C5H4O2 (P-1, Z = 4, 173 K, diffraction) | measured | volume of the unit cell 454.8 Å³
Al2Au (Fm-3m, 12 atoms per cell, 293 K, specimen composition Al1.95Au, X-ray diffraction) | measured | volume of the unit cell 215.6 Å³
Sn (α (gray tin, diamond cubic), Fd-3m, 8 atoms per cell, 298 K) | measured | volume of the unit cell 273.3 Å³
Tl (α, hcp, P63/mmc, 2 atoms per cell) | measured | volume of the unit cell 57.56 Å³
FeSe2 (Pnnm, Z = 2, 198 K, diffraction) | measured | volume of the unit cell 99.11 Å³
PbS (FCC, Fm-3m, 8 atoms per cell) | measured | volume of the unit cell 205.4 Å³
Sm3Fe5O12 (garnet, Ia-3d, 160 atoms per cell, 298 K) | measured | volume of the unit cell 1964 Å³
Cr2CuS4 (Fd-3m, Z = 8, diffraction) | measured | volume of the unit cell 944.1 Å³
K3Nd3P4S16 (C2/c, Z = 4, 220 K, diffraction) | measured | volume of the unit cell 2758 Å³
Al2S3 (δ, tetragonal defect spinel type, I41/amd, 80 atoms per cell, high-pressure phase) | measured | volume of the unit cell 1472 Å³
FeAs2H6NO8 (P-1, Z = 3, 298 K, diffraction) | measured | volume of the unit cell 544.5 Å³
KAlO2 (Pbca, Z = 16, 295 K, Guinier-Hägg X-ray powder diffraction) | measured | volume of the unit cell 918 Å³